Crystal & Symmetry & Case & Functional & Result & experimental value \\
\hline
Sr₃Ga₂N₄ & No. 15 & - & r²SCAN & density 5.40 g/cm³; energy above competing phases 12 meV/atom; cohesive energy 4.14 eV/atom & Sr3Ga2N4 (orthorhombic, Pnna): density = 5.204 g/cm³ (X-ray density) \\
SbAsO₄ & No. 14 & - & r²SCAN & volume 13.9 Å³ per atom & SbAsO4 (P21/m): volume = 14.65 Å³/atom (diffraction) \\
Pd5Pb4 & P-3m1 & - & r2SCAN+rVV10 & net magnetic moment 0.00 μB per atom & - \\
MgHgSe₂ & No. 160 & under biaxial strain of +2% in the (101̄0) plane, other dimensions fixed & GGA-PBEsol & energy relative to the unstrained cell 7.252 meV/atom; mean in-plane stress, positive in tension 1.979 GPa & - \\
AgBiS2 & P-3m1 & - & r²SCAN & electronic permittivity by r2SCAN 13.38 & - \\
PtAuMg₆ & No. 187 & - & EAM (force field) & volume 20.3 Å³ per atom & - \\
In₃GaSe₂S₄ & No. 1 & - & GGA-PBE & volume 23.1 Å³ per atom & - \\
Sr₂SnS₄ & No. 40 & - & HSE03 & calculated widest gap near the Fermi level 3.414 eV; calculated gap between filled and empty levels 3.414 eV & - \\
MnSn & No. 194 & - & r²SCAN & volume 20.8 Å³ per atom & - \\
rock-salt SrO & Fm-3m & +1% biaxial strain in the (111) plane & GGA-PBEsol & lowest optical phonon at the zone centre (negative if imaginary) 196.9 cm⁻¹ & - \\
NaLiPtSn & No. 216 & - & r²SCAN & density 8.12 g/cm³; cohesive energy 3.37 eV/atom; states at Fermi level 0.37 per eV per atom & - \\
Sn2SeS & Pmn21 & - & r²SCAN & mean electron effective mass 0.19 electron masses & - \\